Simulation summary

crystal  symmetry  system  measured  theory  V/N [Å3/atom]
CaCu5-type LaCu5  P6/mmm, No. 191  -  -  DFT-LDA  14.7
Ni2ZrSn  Fm-3m  -  volume = 15.38 Å³/atom (diffraction)  DFT (PBE)  15.7
trigonal YCuSe2  P3m1, No. 156  -  -  DFT (r2SCAN)  23.1
rhombohedral ScAu  R-3m, No. 166  -  ScAu (Pm-3m): volume = 19.14 Å³/atom (diffraction)  PET-OMAD-S (machine-learned potential)  18.9
tetragonal TlHg2AuO4  I4/m, No. 87  -  -  rev-vdW-DF2  18.5
trigonal SrCd2P2  P-3m1, No. 164  -  -  DFT (PBE)  24.3
tetragonal Lu4TcTe2  I4/mcm, No. 140  -  -  r2SCAN+rVV10  27.2
Li2CoCl4  Cmmm  -  -  r2SCAN+U  19.1
rhombohedral Pb3ScCl9  R-3, No. 148  -  -  DFT (r2SCAN)  28.1
CoFe  Pm-3m  -  volume = 11.66 Å³/atom (diffraction)  DFT (r2SCAN)  11.4
CsSnBr3  I4/mcm  -  -  r2SCAN+rVV10  38.0
monoclinic La2Mn2Si2C  C2/m, No. 12  -  -  DFT (r2SCAN)  18.8
tetragonal LaCeB4C4  P4/m, No. 83  -  -  DFT (PBE)  11.2
trigonal Nb5MoC3N3  P3m1, No. 156  biaxially strained by -1.5% in the (0001) plane  -  DFT (r2SCAN)  10.6
monoclinic EuO(OH)  -  -  -  DFT (r2SCAN)  11.8
trigonal SrMg2Si2  P-3m1, No. 164  -  -  PET-OMAD-S (machine-learned potential)  25.5